LuNi2Ge2 (space group I4/mmm) by r²SCAN → heat of formation -0.65 eV atom⁻¹
zirconium trisulfide (space group P21/m, No. 11) by BEEF-vdW → heat of formation -1.24 eV atom⁻¹; vs experiment: formation enthalpy = -619.8 kJ/mol (powder, assessed value from Chemical Thermodynamics of Zirconium)
TaNbW6 (space group Cmmm, No. 65) by r²SCAN-L (remark: doubtful: it includes the strain energy of another functional's geometry) → heat of formation -0.07 eV atom⁻¹
Mn2O(PO4) (space group C2/c) by r²SCAN+U → heat of formation -2.30 eV atom⁻¹
Mg2Pt2Zn3 (space group C2/m, No. 12) by r²SCAN → heat of formation -0.56 eV atom⁻¹
Y3CuZn3Si2 (space group P-62m, No. 189) by r²SCAN → heat of formation -0.63 eV atom⁻¹
Mg4AuTl (space group I422, No. 97) by r²SCAN+rVV10 → heat of formation -0.15 eV atom⁻¹
Ag2MnAuBr6 (space group R3, No. 146) by r²SCAN+U+rVV10 → heat of formation -0.53 eV atom⁻¹
LuTiF6 (space group Immm, No. 71) by r²SCAN+U → heat of formation -4.00 eV atom⁻¹
Ni3InTe2 (space group I4/mmm) by r²SCAN → heat of formation -0.14 eV atom⁻¹
VTi3Te8 (space group R-3m) by rev-vdW-DF2 → heat of formation -0.59 eV atom⁻¹
Co3IrN (space group Pm-3m, No. 221) by r²SCAN (remark: doubtful) → heat of formation 0.11 eV atom⁻¹
SrCa2Bi2 (space group P-3m1) by r²SCAN+rVV10 → heat of formation -1.09 eV atom⁻¹
RbAg2SbS4 (space group P3221) by HSE → heat of formation -0.47 eV atom⁻¹
DyNiGa (space group Pnma, No. 62) by r²SCAN → heat of formation -0.68 eV atom⁻¹
Cs3AcPu2Te6 (space group C2/m, No. 12) by r²SCAN+rVV10 → heat of formation -1.57 eV atom⁻¹